DFT results

cubic F6GaY in Fm-3m, No. 225 by r2SCAN => mean atomic volume 16.7 Å^3/atom
tetragonal BaF8PbRa2 in P4/mmm, No. 123 by PBEsol => mean clamped-ion dielectric constant 2.660, long-wavelength index of refraction (isotropic average) 1.631, birefringence Δn (n_e − n_o) 0.001
monoclinic Cl8Pb2Pu in C2/m, No. 12 by r2SCAN+rVV10 => electron DOS effective mass 16 mₑ, N_c at 300 K 1.6e+21 cm⁻³, energy of the next same-spin conduction band above the lowest conduction band 0.24 eV, opposite-spin CB edge relative to the overall CB minimum 1.04 eV, effective mass of holes 3.9 mₑ, density of states effective mass of holes 5.9 mₑ
monoclinic FeO4Ru in P21/c, No. 14, at T = 300 K by r2SCAN+U => κ_L,a 16 W/m·K, lattice contribution to the b-axis thermal conductivity 15 W/m·K, lattice thermal conductivity along the c axis 17 W/m·K
monoclinic Co4NiRh3 in Pm, No. 6, [100], [010] shear strain component = +6.75% by BEEF-vdW => calculated E_gap 0.00 eV
orthorhombic CMn2 in Pnnm, No. 58 by r2SCAN => maximum local magnetic moment 2.55 Bohr magnetons, spontaneous magnetization 1.95 T, absolute DOS spin polarization at E_F 13 %, energy by which FM order is favored over the best competing order 75.1 meV per magnetic atom
CuInTe2 in Pmn21, Cd substituting for Cu, 1 in 8 by r2SCAN (remark: doubtful) => ΔE_sub -0.05 eV
cubic PdTa3 in Pm-3n, No. 223 by AM05 => electronic DOS in a window of about ±0.2 eV centered on the Fermi energy 1.050 states/eV per atom
tetragonal CrRh9V2 in P4/mmm, No. 123 by r2SCAN => ω_p 4.94 eV, r.m.s. Fermi speed 4.01 ×10⁵ m/s, ρ_0λ product 9.00 ×10⁻¹⁶ Ω m², minimum plasma frequency 4.43 eV, maximum plasma frequency 5.18 eV, best-axis ρλ 8.24 ×10⁻¹⁶ Ω m²
rhombohedral BiInSeTe in R3m, No. 160 by SevenNet-0 (machine-learned potential) (remark: doubtful: it relaxed to a cell whose proportions differ from the given one's by over 8%) => mean atomic volume 33.1 Å^3/atom
trigonal Cl6Mo in P-31m, No. 162 by r2SCAN+D3(BJ) => mean atomic volume 24.6 Å^3/atom
monoclinic K3NiO8Pd3 in C2/m, No. 12 by r2SCAN+U => electric field gradient (EFG) V_zz at nickel nuclei 3.53 ×10²¹ V/m², electric field gradient asymmetry η at the nickel nucleus 0.24, Ni quadrupolar coupling constant C_Q (absolute value) 13.8 MHz, highest Ni NQR frequency 6.97 MHz
Bi(N3)3 in P-1 by r2SCAN+rVV10, averaged at 300 K => direction-averaged hole mass 1.24 mₑ
orthorhombic Cu10ScSr in Pmmm, No. 47 by r2SCAN => real part of the dielectric function at 633 nm -7.6, Im(ε) at 633 nm 11
monoclinic C2H3KN4O4 in P21/c, No. 14 by r2SCAN+rVV10 => K/G 2.03, longitudinal speed of sound 4.36 km s⁻¹, shear sound velocity 2.38 km s⁻¹, average sound velocity 2.65 km s⁻¹, characteristic Debye temperature Θ 360 K, minimum phonon thermal conductivity 1.1 W/m·K
CaZn2P2(0001) covered by RuB2(110), fit 3 by r2SCAN+rVV10 (remark: this method failed a lab check: work of separation) => work of separation 1.29 J/m²
tetragonal CuRh2W in I4/mmm, No. 139 by r2SCAN => density of states at the Fermi energy including spin-orbit interaction 0.42 per eV per atom, cohesive energy including spin-orbit coupling 5.66 eV atom⁻¹
Ni2SiO4 in Pnma by r2SCAN => enthalpy of formation -1.96 eV atom⁻¹ [expt.: formation enthalpy -1397 kJ/mol (298 K)]
rhombohedral As7Cl6FTe7 in R3, No. 146 by r2SCAN+rVV10 => mean atomic volume 26.8 Å^3/atom
cubic double perovskite strontium chromium rhenium oxide, (100) slab, Sr2O2-terminated, with CrReO4 beneath by r2SCAN => work function φ 2.02 eV
DyAg5F8 in I-4 by r2SCAN => hole eff. mass (ab plane) 4.2 mₑ
Cmcm ZrSi2(010) on P63mc GaN(10-10) by r2SCAN+rVV10 (remark: this method failed a lab check: work of separation) => work of separation 2.64 J/m²
tetragonal CaAl2S4 (calcium thioaluminate) in I422, No. 97 by PBEsol => lowest optical phonon frequency at Γ (imaginary shown as negative) 74.64 cm-1, mean clamped-ion dielectric constant 5.276, average linear CTE at 300 K 15.85 ppm/°C, basal-plane linear expansion coefficient α_⊥ at 300 K 19.62 ppm/°C, α_c at 300 K 8.302 ppm/°C, average Grüneisen parameter at 300 K 1.172
N-niobia in C2/m, No. 12, O vacancy defect (v_O), 4i site at (0.3, 0, 0.78) by DD-RSH-CAM (remark: further charges may be stable; By its imaginary polar vibration the perfect crystal would distort at 0 K, and these numbers are for the undistorted form) => PL band width W(300 K) for hole capture by the +1 state 0.78 eV
orthorhombic AlCdInSc in Pmmm, No. 47 by r2SCAN => enthalpy of formation -0.36 eV atom⁻¹
defect chalcopyrite zinc indium telluride by r2SCAN+rVV10 => electron mass m* in the basal (ab) plane 0.14 mₑ, electron effective mass along the c axis 0.20 mₑ
wolframite-type magnesium tungsten oxide in P2/c, No. 13, Sc atom occupying a Mg lattice site (Sc_Mg), 1 in every 4 substituted by HSE06 => calculated widest DOS gap near the Fermi level E_F 3.720 eV, calculated ε(lowest unoccupied) − ε(highest occupied) 1.005 eV, total magnetization of the cell 1 Bohr magnetons, largest single-site spin moment (m_max) 0.442 Bohr magnetons [expt.: undoped MgWO4 (wolframite, monoclinic, P2/c): band gap 4.06 eV]
tetragonal HfPdPt2 in P4/mmm, No. 123 by r2SCAN (remark: metallic, and in good metals electrons carry most of the heat) => K/G 2.11, longitudinal speed of sound 4.65 km s⁻¹, shear sound velocity 2.51 km s⁻¹, average sound velocity 2.80 km s⁻¹, characteristic Debye temperature Θ 331 K, minimum phonon thermal conductivity 0.85 W/m·K
amorphous Si52La25Zr23 oxide by r2SCAN+rVV10 (remark: a learned potential made the glass; this method failed its lab check; its conductivities tend to be low) => Allen–Feldman (AF) thermal conductivity at T = 300 K 0.673 W/m·K, D_th at 300 K 0.330 mm²/s
hexagonal Co3Sc2Zn in P63/mmc, No. 194 by r2SCAN => mean atomic volume 14.4 Å^3/atom
Fr3ZnF6 in Fm-3m by r2SCAN => electric field gradient (EFG) V_zz at fluorine nuclei 11.3 ×10²¹ V/m², electric field gradient asymmetry η at the fluorine nucleus 0.00
Ca4AgIn12 in Im-3m by r2SCAN => ω_p 4.84 eV, r.m.s. Fermi speed 6.70 ×10⁵ m/s, ρ_0λ product 15.5 ×10⁻¹⁶ Ω m²